Computed values

Al2GeO5 in Pnnm, O vacancy, site 4g at 0.07 0.14 0
functional: DD-RSH-CAM
remark: further charges may be stable; The perfect crystal gains by a distortion that a defect or a carrier set off in another calculation, so it is probably unstable at 0 K, and these numbers are for the undistorted form
E(2+/0) - E_VBM: 4.28 eV
E_CBM - E(2+/0): 3.83 eV

SrCa2MoO6 in P21/c
functional: r²SCAN shifted to the HSE06 gap
lowest photon energy with direct absorption coefficient α_dir ≥ 1 μm⁻¹: 4.01 eV
theoretical optical absorption onset relative to Eg: 0.33 eV
lowest photon energy with direct absorption coefficient α_dir ≥ 10 μm⁻¹: 4.26 eV
direct-transition absorption coefficient α(589 nm): 0.00 per μm
photovoltaic efficiency limit of a 0.5 μm film from direct optical transitions: 0.0 %

NaCuZrS3 in Cmcm
functional: HSE
formation energy from the elements: -1.37 eV per atom

indium phosphide, Sn_In-Vac_P pair
functional: HSE
metastable E(2+/1+) - E_VBM: 0.95 eV
metastable E_CBM - E(2+/1+): 0.40 eV
metastable E(1+/0) - E_VBM: 0.65 eV
metastable E_CBM - E(1+/0): 0.70 eV

Cu2FeGeS4 in I-4
functional: r²SCAN
largest spin magnetic moment in an atom-centered sphere: 3.19 Bohr magnetons
lab value: Cu2FeGeS4 (I-42m): ordered moment = 3.5 μB (for Fe, give or take 0.3, at 4.2 K, by neutron diffraction, on a powder)

YTiNi2 in Amm2, nonmagnetic calculation
functional: r²SCAN
theoretical E_gap: 0.00 eV

CsIn5Te8 in I-4m2, temperature: 300
functional: Boltzmann equation in PET-MAD, on a structure that the potential relaxed and DFT didn't
coherence (tunnelling) conductivity normalised to total κL at 300 K (BTE, MLIP force constants): 14.05 %
MLIP-BTE ratio of four-phonon to total scattering for heat-conducting modes at T = 300 K: 20.1 %
phonon mean free path at 50% cumulative lattice thermal conductivity at 300 K (BTE, machine-learning potential): 17.9 nm
lattice thermal conductivity along the a axis at 300 K from the Boltzmann transport equation with a machine learning interatomic potential: 0.52 W/m-K
κph,b (300 K, MLIP + BTE): 0.52 W/m-K
lattice thermal conductivity κL in the c direction at 300 K from the phonon BTE with a machine learning interatomic potential: 0.72 W/m-K

AcScGeO5 in C2/c
functional: r²SCAN with spin–orbit coupling
valence-band spin splitting Δv: 0.00 meV
valence-band spin-splitting coefficient α: 0.00 eV Å
spin-splitting energy ΔE (CB): 0.00 meV
k-linear conduction-band spin-splitting coefficient: 0.00 eV Å

ZrB2 on 6H-SiC(000-1)
functional: r²SCAN
interface energy: 1.42 J m-2

iron monoboride in Cmcm
functional: r²SCAN+DMFT at 600 K with a fixed double counting
magnetic-ion share of the DMFT DOS at the gap edge where that share is smaller (0 if gapless or if a wide band sets the gap): 0.00 %
site-averaged persistent magnetic moment μ_Fe in DMFT: 0.89 Bohr magnetons

Fe7GaN2 in Fm-3m
functional: r²SCAN
Fe-3d N(EF) per eV per Fe atom: 0.78
Ga-4s N(EF) per eV per Ga atom: 0.089
Ga-4p N(EF) per eV per Ga atom: 0.074
N-2p N(EF) per eV per N atom: 0.086

Sr3PdIn in C2/m
functional: r²SCAN
NN Pd–Pd separation: 2.95 Å
minimum strontium–palladium bond distance d_min: 3.01 Å
NN In–In separation: 3.40 Å

BaSrHgPb in F-43m
functional: PET-OMAD-S (machine-learned potential)
longitudinal wave velocity of the polycrystalline aggregate: 2.601 km/s
polycrystalline transverse sound velocity: 1.520 km/s
elastic Debye temperature θD: 154.7 K

ordered VTa0.5Nb0.5N2 in P3m1
functional: GGA-PBEsol
frequency of the lowest Γ-point optical mode (negative values denote imaginary frequencies): 58.04 cm-1

Ca3HgCl8 in R-3m
functional: r²SCAN+rVV10
average volume per atom: 26.9 A^3/atom

amorphous Si0.6Ti0.4O2 on Ge
functional: r²SCAN
remark: a learned potential made the glass; this method failed its lab check
mass density of the insulator: 2.410 g/cc
high-frequency dielectric constant of the insulator: 2.713